Computed values

r2SCAN+rVV10 gives rhombohedral GaNb4Te8 in R3m an average volume per atom of 27.0 Å3/atom.

r²SCAN predicts that MgIn2HfO6 in R-3 (-0.5% uniaxial strain along [1-100]) has an average volume per atom of 12.3 Å3/atom.

r²SCAN gives trigonal AcLi2NaP2 in P-3m1 an average volume per atom of 20.3 Å3/atom.

r2SCAN+rVV10 gives orthorhombic Ag2HgS2Se2Si in Pmn2_1 an average volume per atom of 23.6 Å3/atom.

Experimentally, C2H6ClN3OS (P21/c) has a volume of 10.94 Å³/atom (120 K, diffraction). r2SCAN+rVV10 gives monoclinic C2H6ClN3OS in P2_1/c an average volume per atom of 10.6 Å3/atom.

r²SCAN gives CsRbHf4Zr4N10 in P-3m1 an average volume per atom of 18.3 Å3/atom.

In experiments on SiC (R3m), the volume is 10.35 Å³/atom (diffraction). GGA-PBEsol gives SiC in Imm2 an average volume per atom of 10.8 Å3/atom.

r2SCAN+rVV10 predicts that triclinic C14H18CuN4O14 in P-1 has an average volume per atom of 9.2 Å3/atom.

r²SCAN gives inverse Heusler CoGeMn2 (biaxial ε_∥ = -0.75%, (001) plane) (remark: doubtful: the run may have ended in a false, metastable or unconverged electronic or spin state) an average volume per atom of 13.2 Å3/atom.

r²SCAN gives PdScF6 in P-1 an average volume per atom of 13.5 Å3/atom.

r2SCAN+rVV10 gives tetragonal GeNi5S2 in I4/mmm an average volume per atom of 13.4 Å3/atom.

rigid-ion Morse (force field) gives tetragonal BaCa2O5Si in P-42m an average volume per atom of 15.6 Å3/atom.